- Rh6IrPt5 in No. 71: r2SCAN volume 14.4 Å³ per atom
- PbHf(AsO4)2 in No. 12: r2SCAN volume 15.1 Å³ per atom
- LaNi4Si in No. 65: SevenNet-l3i5 (machine-learned potential) volume 14.4 Å³ per atom
- C10H22 in P-1, at 0.5 GPa: r²SCAN+D3(BJ) volume 7.0 Å³ per atom; vs measured: C10H22 (P-1) at ambient pressure: volume = 7.93 Å³/atom (150 K, diffraction)
- Sr3(BO3)2 in No. 167: r2SCAN volume 13.5 Å³ per atom; vs measured: volume = 13.48 Å³/atom (diffraction)
- TlAgCdS2 in No. 13: PET-OMAD-S (machine-learned potential) volume 24.8 Å³ per atom
- KSc3Cr2O8(OH)6 in R-3m: r2SCAN volume 11.7 Å³ per atom
- Zr3Ti2 in C2/c: r2SCAN volume 21.0 Å³ per atom
- Hf2NbMn in No. 123: r2SCAN volume 19.1 Å³ per atom
- Li6MoN4 in No. 137: r2SCAN volume 9.8 Å³ per atom
- BaPd4In4 in No. 87: r2SCAN volume 24.1 Å³ per atom
- SrIrPtAl2 in P4/nmm: r2SCAN volume 19.3 Å³ per atom
- BaZnAlSi2 in No. 119: r2SCAN volume 20.9 Å³ per atom
- HfZr2Pt4Ge4 in Immm, at 8 GPa: PBEsol volume 16.2 Å³ per atom
- La6CuIn5 in No. 65: r2SCAN volume 30.1 Å³ per atom
- HfPt5Zn2 in No. 139: r2SCAN volume 15.2 Å³ per atom
- LaF3 in No. 194: PBEsol volume 13.4 Å³ per atom; vs measured: volume = 13.70 Å³/atom (diffraction)
- ordered Cd0.4Zn0.6S0.6Se0.4 in No. 166: PBEsol volume 18.4 Å³ per atom
- PrAsS in No. 62: r2SCAN volume 23.3 Å³ per atom
- Cu2GaBTeSe3 in No. 1: r2SCAN volume 20.5 Å³ per atom
- Mn2RuSi in No. 216: r2SCAN volume 12.7 Å³ per atom
- Ag4SiO4 in No. 86: HSEsol volume 14.4 Å³ per atom; vs measured: volume = 14.75 Å³/atom (diffraction)
- CdHgZn4S4Se2 in No. 8: SevenNet-l3i5 (machine-learned potential) volume 23.2 Å³ per atom
- Cr2MnIr9 in P-1: r2SCAN volume 13.9 Å³ per atom